First-principles data

With DFT-r2SCAN, we obtain for Ca3Cu4Zn4 [I-43m] a ΔH_f of -0.20 eV/atom.

Calculations on SrIn2As2 [P63/mmc] with LAK yield a ΔH_f of -0.79 eV/atom.

With DFT-r2SCAN, we obtain for CaScS2 [R-3m] a ΔH_f of -2.27 eV/atom.

Calculations on ScPd4Al3 [R-3m, no. 166] with DFT-r2SCAN yield a ΔH_f of -0.92 eV/atom.

With r2SCAN+U, we obtain for Sr2CrTcO6 [R-3, no. 148] a ΔH_f of -2.63 eV/atom.

Calculations on BaY2MnS5 [I4/mcm, no. 140] with DFT-r2SCAN yield a ΔH_f of -2.11 eV/atom.

Calculations on Ti4V2Ga3 [C2/m, no. 12] with DFT-r2SCAN yield a ΔH_f of -0.33 eV/atom.

Calculations on Ta2WNbP4 [P-6m2] with rSCAN (remark: doubtful: it includes the strain energy of another functional's geometry) yield a ΔH_f of -0.92 eV/atom.

Calculations on Cu5Al3F24 [C2/m, no. 12] with r2SCAN+U yield a ΔH_f of -2.41 eV/atom.

With DFT-r2SCAN, we obtain for VNiPd2As2 [Pmc21] a ΔH_f of -0.41 eV/atom.

Calculations on K2LiMnAs2 [Ibam, no. 72] with r2SCAN+rVV10 yield a ΔH_f of -0.67 eV/atom.

With DFT-PBEsol, we obtain for A15 niobium-germanium a ΔH_f of -0.34 eV/atom.

With DFT-r2SCAN, we obtain for BaInTaO5 [C2/c, no. 15] a ΔH_f of -2.76 eV/atom.

Calculations on BaBe2(BO3)2 [Fddd, no. 70] with DFT-r2SCAN yield a ΔH_f of -2.95 eV/atom.

Calculations on Na4NpO5 [I4/m] with DFT-r2SCAN yield a ΔH_f of -2.44 eV/atom. In the lab, Na4NpO5 (I4/m) shows a formation enthalpy of -2300 kJ/mol (298.15 K, solution calorimetry).

Calculations on DyYCu2O2Se2 [P4mm] with DFT-r2SCAN yield a ΔH_f of -2.20 eV/atom.

Calculations on GeBi2Po2Te2 [R-3m] with r2SCAN+D4 yield a ΔH_f of -0.12 eV/atom.

With DFT-r2SCAN, we obtain for LaFeAl4 [P2_1/m, no. 11] a ΔH_f of -0.31 eV/atom.

With DFT (LDA), we obtain for Sc2Cu2In [P4/mbm] a ΔH_f of -0.44 eV/atom.

Calculations on PdAgSn6 [P-1, no. 2] with DFT-PBEsol yield a ΔH_f of -0.13 eV/atom.

Calculations on In2SiS3 [P-1, no. 2] with r2SCAN+rVV10 yield a ΔH_f of -0.57 eV/atom.

Calculations on ordered Mg0.25Zn0.75Se0.5Te0.5 [P3m1, no. 156] with vdW-DF2 yield a ΔH_f of -0.72 eV/atom.

Calculations on Li3ZnF6 [R3, no. 146] with vdW-DF-cx yield a ΔH_f of -2.50 eV/atom.

Calculations on Ca2CuZn4Ga3 [P-4m2] with DFT-r2SCAN yield a ΔH_f of -0.33 eV/atom.

Calculations on MgRh2AgB [P4/mmm, no. 123] with DFT-HSE06 yield a ΔH_f of -0.36 eV/atom.

Calculations on TbAgSb2 [P4/nmm, no. 129] with DFT-r2SCAN yield a ΔH_f of -0.72 eV/atom.

With r2SCAN+U+rVV10, we obtain for ordered MnI2.5Cl0.5 [Pm, no. 6] a ΔH_f of -0.63 eV/atom.

With DFT-r2SCAN, we obtain for SrAg5Se4 [Immm, no. 71] a ΔH_f of -0.51 eV/atom.

Calculations on Eu3Au2 [R-3, no. 148] with DFT-r2SCAN yield a ΔH_f of -0.75 eV/atom.

Calculations on Co3Mn3Sn2O16 [Cm, no. 8] with r2SCAN+U yield a ΔH_f of -1.43 eV/atom.

Calculations on YRhAu2 [P4/mmm] with TM yield a ΔH_f of -0.64 eV/atom.

Calculations on FeGaCl6 [Cm] with r2SCAN+U+rVV10 yield a ΔH_f of -1.11 eV/atom.